Crystal & Symmetry & Case & Theory & Remark & Result & experiment \\
\hline
Ti4Mo2CN & P-3m1 & - & SevenNet-0 (machine-learned potential) & doubtful: it relaxed to a cell whose proportions differ from the given one's by over 8% & lowest optical phonon at the zone centre (negative if imaginary) 55.06 cm⁻¹ & - \\
Sb$_{2}$Hf$_{2}$O$_{7}$ & Fd-3m & - & SevenNet-0 (machine-learned potential) & - & lowest optical phonon at the zone centre (negative if imaginary) -233.6 cm⁻¹ & - \\
In$_{2}$PAs & R-3m & - & GFN1-xTB (tight binding) & - & lowest optical phonon at the zone centre (negative if imaginary) 130.1 cm⁻¹ & - \\
alpha-nickel sulphide & P6$_{3}$/mmc & - & PBEsol & - & lowest optical phonon at the zone centre (negative if imaginary) 93.78 cm⁻¹; resistivity from phonons at 300 K (in the basal plane) 52.29 μΩ cm; resistivity from phonons at 300 K (along c) 28.34 μΩ cm; electron-phonon coupling constant λ 0.769; electrons' mean free path at 300 K 3.081 nm & - \\
AlB2-type magnesium diboride & P6/mmm & biaxially strained by -0.8% in the (11-20) plane & r2SCAN & - & lowest optical phonon at the zone centre (negative if imaginary) 350.1 cm⁻¹; electron-phonon coupling constant λ 0.662; electrons' mean free path at 300 K 19.50 nm & unstrained MgB2 (P6/mmm): electron–phonon coupling constant = 0.89 (polycrystal, 87.7% dense, by McMillan's formula, McMillan formula with Tc = 39 K) \\
cubic perovskite caesium cadmium fluoride & - & - & PBEsol & - & lowest optical phonon at the zone centre (negative if imaginary) 77.25 cm⁻¹; mean lattice thermal conductivity at 300 K 1.478 W/(m K); mean lattice thermal conductivity at 300 K with a single isotope of each element 1.481 W/(m K) & - \\
intermetallic NbWMoNi & F-43m & - & MACE-MPA-0 (machine-learned potential) & - & lowest optical phonon at the zone centre (negative if imaginary) 117.6 cm⁻¹ & - \\
TaTiSi (tantalum titanium silicide) & P3m1 & - & PET-OMAD-S (machine-learned potential) & - & lowest optical phonon at the zone centre (negative if imaginary) 145.9 cm⁻¹ & - \\
hcp Re & P63/mmc & +3% biaxial strain in the (10-10) plane, other dimensions held & EAM (force field) & - & lowest optical phonon at the zone centre (negative if imaginary) 121.5 cm⁻¹ & - \\
intermetallic LaPb$_{3}$ & Pm-3m & - & PBE+D3(BJ) & - & lowest optical phonon at the zone centre (negative if imaginary) 58.28 cm⁻¹ & - \\
ScInN$_{2}$ (scandium indium nitride) & R-3m & - & PBEsol & - & lowest optical phonon at the zone centre (negative if imaginary) 133.2 cm⁻¹; mean electronic relative permittivity 9.088; long-wavelength refractive index (mean over directions) 3.015; birefringence (extraordinary less ordinary index) -0.087 & - \\
In$_{5}$PSb$_{4}$ & R3m & - & PET-OMat-S (machine-learned potential) & - & lowest optical phonon at the zone centre (negative if imaginary) 19.13 cm⁻¹ & - \\
hcp hafnium metal & - & at p = 3 GPa & LDA & - & lowest optical phonon at the zone centre (negative if imaginary) 73.84 cm⁻¹ & - \\
WNbMo2 & P2/m & - & MACE-MPA-0 (machine-learned potential) & - & lowest optical phonon at the zone centre (negative if imaginary) 149.5 cm⁻¹ & - \\
intermetallic HfIr$_{3}$ & Pm-3m & biaxially strained by +1.2% in the (001) plane & PET-OMAD-S (machine-learned potential) & - & lowest optical phonon at the zone centre (negative if imaginary) 124.3 cm⁻¹ & - \\
InAs (indium monoarsenide) & - & biaxially strained by -3% in the (001) plane & PBEsol+D3 & - & lowest optical phonon at the zone centre (negative if imaginary) 223.1 cm⁻¹ & - \\
HfZr$_{2}$NbN$_{4}$ (hafnium zirconium niobium nitride) & P-6m2 & - & r2SCAN & - & lowest optical phonon at the zone centre (negative if imaginary) 102.2 cm⁻¹ & - \\
beta-MgPd$_{3}$ & Pm-3m & - & EAM (force field) & - & lowest optical phonon at the zone centre (negative if imaginary) 117.0 cm⁻¹ & - \\
Hf$_{2}$TaNbC$_{4}$ (hafnium tantalum niobium carbide) & P4/mmm & - & PBEsol & - & lowest optical phonon at the zone centre (negative if imaginary) 116.9 cm⁻¹; resistivity from phonons at 300 K (in the basal plane) 18.52 μΩ cm; resistivity from phonons at 300 K (along c) 23.09 μΩ cm; electron-phonon coupling constant λ 0.545; electrons' mean free path at 300 K 6.598 nm & - \\
InB3N4 & P-43m & - & r2SCAN & - & lowest optical phonon at the zone centre (negative if imaginary) 278.2 cm⁻¹ & - \\
antifluorite dirubidium telluride & Fm-3m & - & PBEsol & - & lowest optical phonon at the zone centre (negative if imaginary) 71.86 cm⁻¹; mean electronic relative permittivity 3.522; long-wavelength refractive index (mean over directions) 1.877; birefringence (extraordinary less ordinary index) 0.000 & - \\
alpha-GeTe & R3m & - & PBE & - & lowest optical phonon at the zone centre (negative if imaginary) 89.08 cm⁻¹ & - \\
In$_{2}$GaPSb$_{2}$ & I-4m2 & +1% strain applied along the [001] axis & r2SCAN & - & lowest optical phonon at the zone centre (negative if imaginary) 48.38 cm⁻¹ & - \\
intermetallic TiNb$_{2}$Al & P4/mmm & - & PBEsol & - & lowest optical phonon at the zone centre (negative if imaginary) 148.5 cm⁻¹ & - \\